Formula & Space group & System & Method & Remark & Result & measured \\
\hline
rocksalt CZr & - & under uniaxial strain of -1.5% in the [110] direction & DFT (PBE) & - & density of electronic states g(E) within roughly 0.2 eV on either side of the Fermi level 0.150 states/eV per atom; mean Fermi velocity ⟨v$_{F}$⟩ 5.487 10⁵ m/s; intraband plasma frequency ω$_{p}$ (isotropic average) 3.144 eV; directionally averaged resistivity–mean free path product 32.33 10⁻¹⁶ Ω m²; strain-induced change in total energy 3.608 meV atom⁻¹; uniaxial stress (tension positive) -5.906 GPa & - \\
C$_{2}$MoTa$_{3}$ & P3m1, trigonal & - & DFT (PBEsol) & without LO-TO splitting & maximum zone-center phonon frequency (no LO-TO splitting) 673 cm⁻¹ & - \\
brucite H$_{2}$MgO$_{2}$ & - & - & vdW-DF-cx & - & magnetic moment per atom 0.00 μB per atom & - \\
WS2 & P63/mmc & on the lattice of WSe2 & rVV10 & without LO-TO splitting & maximum zone-center phonon frequency (no LO-TO splitting) 389 cm⁻¹ & WS2 (P63/mmc): highest zone-centre phonon 438 cm⁻¹ (at 300 K, by infrared reflectance, on a pressed pellet) \\